Computed values

We ran DFT-PBEsol on MgPb<sub>2</sub>SnSeS<sub>3</sub> (space group #6) and found that its incompressibility is 60 GPa. We ran r²SCAN+rVV10 on HfGeCl<sub>6</sub> (space group #163) and found that its incompressibility is 16 GPa. We ran DFT-r2SCAN on LiNbIrGa (space group #216) and found that its incompressibility is 184 GPa. When AlV4S8 (space group F-43m) is calculated with DFT-r2SCAN, the incompressibility is 82 GPa. We ran vdW-DF3-opt2 on D03 Fe<sub>3</sub>Ga and found that its incompressibility is 189 GPa. When C<sub>18</sub>H<sub>16</sub>N<sub>2</sub> (space group #2) is calculated with r²SCAN+rVV10, the incompressibility is 14 GPa. When Ba<sub>2</sub>Mg<sub>6</sub>Ge<sub>3</sub> (space group #189) is calculated with DFT-r2SCAN, the incompressibility is 42 GPa. When Sc<sub>4</sub>SiSe<sub>3</sub> (space group #65) is calculated with DFT-HSE06, the incompressibility is 85 GPa. When Na3Se4 (space group Pm) is calculated with r²SCAN+rVV10, the incompressibility is 24 GPa. When TiTaCr (space group #74) is calculated with DFT-r2SCAN, the incompressibility is 132 GPa. When bismuth(III) selenide (space group #164) is calculated with r²SCAN+rVV10, the incompressibility is 33 GPa. Experimentally, Bi2Se3 (R-3m) has a bulk modulus of 32.9 GPa (powder, equation-of-state fit). When Nb<sub>2</sub>AuAl<sub>3</sub> (space group #123) is calculated with DFT-r2SCAN, the incompressibility is 152 GPa. We ran DFT-r2SCAN on MnPd5Sn (space group P4/mmm) and found that its incompressibility is 144 GPa. We ran DFT-r2SCAN on Dy4SnTe3 (space group I4/mmm) and found that its incompressibility is 65 GPa. We ran DFT-r2SCAN on ZrTaNb<sub>4</sub> (space group #12) and found that its incompressibility is 155 GPa. We ran DFT-r2SCAN on Sc12Ni6Zn (space group Im-3) and found that its incompressibility is 79 GPa. We ran DFT-r2SCAN on SrAgAu<sub>2</sub>Ga (space group #119) and found that its incompressibility is 73 GPa. We ran r²SCAN+D3(BJ) on HfSnSe3Te (space group P3m1) and found that its incompressibility is 31 GPa. We ran DFT-r2SCAN on TaNiSi (space group #62) and found that its incompressibility is 238 GPa. We ran DFT-r2SCAN on Cu<sub>2</sub>GaS<sub>3</sub> (space group #43) and found that its incompressibility is 86 GPa. When LaCuBi2 (space group P4/nmm) is calculated with r²SCAN+rVV10, the incompressibility is 65 GPa. When LaCoAs (space group #109) is calculated with SevenNet-l3i5 (machine-learned potential), the incompressibility is 91 GPa. We ran r²SCAN+rVV10 on CuAsF<sub>5</sub> (space group #15) and found that its incompressibility is 29 GPa. When InTi<sub>5</sub>S<sub>8</sub> (space group #12) is calculated with DFT-r2SCAN, the incompressibility is 64 GPa. We ran DFT-r2SCAN on PdCu<sub>4</sub>Si (space group #12) and found that its incompressibility is 169 GPa. When NaSi<sub>3</sub>BO<sub>8</sub> (space group #2) is calculated with optB86b-vdW, Reuss's bound, as under hydrostatic pressure, the incompressibility is 68 GPa. Experimentally, NaSi3BO8 (P-1) has a bulk modulus of 68.7 GPa (triclinic feldspar, B ordered in T1o, high-pressure powder X-ray diffraction). We ran PET-MAD-S 1.6 (machine-learned potential) on Zn2HgSe2Te (space group Cm) and found that its incompressibility is 50 GPa. When Hf<sub>2</sub>SnS<sub>6</sub> (space group #12) is calculated with SevenNet-l3i5+D3(BJ) (machine-learned potential), the incompressibility is 43 GPa. When monazite-type lead chromate is calculated with PBEsol, Reuss's bound at 300 K, on the crystal relaxed again in that, the incompressibility is 37 GPa. When it is measured, the bulk modulus is 57 GPa (powder, 295 K, X-ray diffraction in a diamond cell). When LaRhGeSi<sub>2</sub> (space group #107) is calculated with DFT-r2SCAN, the incompressibility is 115 GPa. When Sc<sub>2</sub>CoCuIn<sub>4</sub> (space group #38) is calculated with DFT-r2SCAN, the incompressibility is 85 GPa. When V<sub>2</sub>CrRh (space group #123) is calculated with DFT-r2SCAN, the incompressibility is 157 GPa.